Calculated properties

Calculations on Ba₁₂Lu₅Bi₉O₄₂ (space group C2/m, no. 12) (pH: 7) with a Pourbaix diagram (r2SCAN, with tabulated energies of ions and oxides) yield a driving force to decompose in water at pH 7 and 1.23 V of 0.26 eV per atom, a share of its atoms other than O and H that dissolve or leave as gas at pH 7 and 1.23 V of 65 % and a volume of the solids with oxygen that it turns into at pH 7 and 1.23 V, over its own of 0.4.